Computed values

formula  space group  theory  V/N [Å³ per atom]  measured
monoclinic digallium triselenide  C2/m  MACE-MPA-0 (machine-learned potential)  23.8  Ga2Se3 (Cc): volume = 24.56 Å³/atom (diffraction)